1. Ba₄Bi₂Te(1 0 0) surface (I4̄2d): r2SCAN γ_surf 0.47 J m⁻²
2. orthorhombic MgSiN₂, +0.8% biaxial strain in the (001) plane: PBEsol ε(0) 9.0; vs measured: unstrained MgSiN2 (Pna21): static permittivity = 10 (powder)
3. Mg2VO2(BO3) (Pbam): r²SCAN+U computed VBM–CBM gap 1.24 eV
4. SrPd₂Zn₂(1 0 3) surface (I4/mmm): the study of adsorption in HSE06+D4 (starting from r²SCAN's structures) H* adsorption energy ΔE_ads (hybrid DFT, HSE06+D4) -0.622 eV, HSE06-D4 adsorption energy of CO -1.20 eV, hydrogen adsorption energy minus CO adsorption energy from HSE06 with the D4 dispersion correction 0.57 eV
5. TiIrAl₂ (Cmmm): MS0 electronic density of states near the Fermi level (within about 0.4 eV) 0.582 states/eV per atom
6. NpPt (Cmcm), (001) surface, ending in NpPt over NpPt: r2SCAN vacuum work function 3.26 eV
7. D1a MoNi₄: r2SCAN principal EFG component Vzz at the Mo site -1.58 ×10²¹ V/m², EFG asymmetry parameter η at the Mo site 0.00, magnitude of e²qQ/h at the Mo site 0.841 MHz, highest NQR transition frequency for Mo 0.252 MHz, principal EFG component Vzz at the Ni site -1.82 ×10²¹ V/m², EFG asymmetry parameter η at the Ni site 0.53
8. Cu₂PaF₈ (Fmm2): r²SCAN+U total spin magnetic moment with spin-orbit coupling 1.00 μB per formula unit
9. SrMgSbF(1 0 1) surface (P4/nmm), Sr-terminated, with MgF beneath, from the bulk band edges: HSE06 E_vac − E_VBM 3.39 eV
10. K₂Y₂USe₆ (C2/m): r²SCAN+rVV10 shifted to the HSE06 gap refractive index extrapolated to infinite wavelength 2.16, ε_inf 4.68, real refractive index (589 nm) 2.26, birefringence Δn at long wavelengths 0.166, 589 nm birefringence 0.211, optical absorption edge at 1 μm⁻¹ (direct transitions only) 2.62 eV
11. NiV₃O₈ (P1), at 300 K: r²SCAN+U 50% quantile of the κL-weighted phonon frequency distribution for a 100 nm grain size 86 cm⁻¹, 90% quantile of the κL-weighted phonon frequency distribution for a 100 nm grain size 259 cm⁻¹
12. MnIrCoGe (F4̄3m), at 3 GPa: PBEsol+DMFT computed VBM–CBM gap 0.00 eV